[Boltzmann equation in the hybrid HSE06] layered LiCoO2 in No. 166, temperature: 300: HSE06-BTE ⟨κl⟩ at 300 K = 24.94 W/mK, lowest principal lattice thermal conductivity (LTC) at 300 K from an HSE06 phonon BTE calculation = 7.58 W/mK, max-to-min anisotropy ratio of the phonon thermal conductivity at 300 K from HSE06 BTE calculations = 4.44, average phonon linewidth-to-frequency ratio at 300 K from the Boltzmann transport equation with HSE06 = 1.70 %, coherence (tunnelling) conductivity normalised to total κL at 300 K (HSE06 + BTE) = 1.00 % [experiment: thermal conductivity = 4 W/(m K) (polycrystal, 280 K, steady-state)]
[Boltzmann equation in the hybrid HSE06] PdVO3 in No. 2, temperature: 300 (remark: without scattering by spins, k-mesh untested): HSE06-BTE ⟨κl⟩ at 300 K = 8.95 W/mK, lowest principal lattice thermal conductivity (LTC) at 300 K from an HSE06 phonon BTE calculation = 5.68 W/mK, max-to-min anisotropy ratio of the phonon thermal conductivity at 300 K from HSE06 BTE calculations = 1.98
[Boltzmann equation in the hybrid HSE06] Bi3CdGe3As5O24 in No. 143, temperature: 300: HSE06-BTE ⟨κl⟩ at 300 K = 5.53 W/mK, lowest principal lattice thermal conductivity (LTC) at 300 K from an HSE06 phonon BTE calculation = 2.58 W/mK, max-to-min anisotropy ratio of the phonon thermal conductivity at 300 K from HSE06 BTE calculations = 2.72, average phonon linewidth-to-frequency ratio at 300 K from the Boltzmann transport equation with HSE06 = 1.23 %, coherence (tunnelling) conductivity normalised to total κL at 300 K (HSE06 + BTE) = 9.62 %
[Boltzmann equation in the hybrid HSE06] monoclinic LaNbO4, temperature: 300: HSE06-BTE ⟨κl⟩ at 300 K = 3.31 W/mK, lowest principal lattice thermal conductivity (LTC) at 300 K from an HSE06 phonon BTE calculation = 3.03 W/mK, max-to-min anisotropy ratio of the phonon thermal conductivity at 300 K from HSE06 BTE calculations = 1.14, average phonon linewidth-to-frequency ratio at 300 K from the Boltzmann transport equation with HSE06 = 2.84 %, coherence (tunnelling) conductivity normalised to total κL at 300 K (HSE06 + BTE) = 12.86 %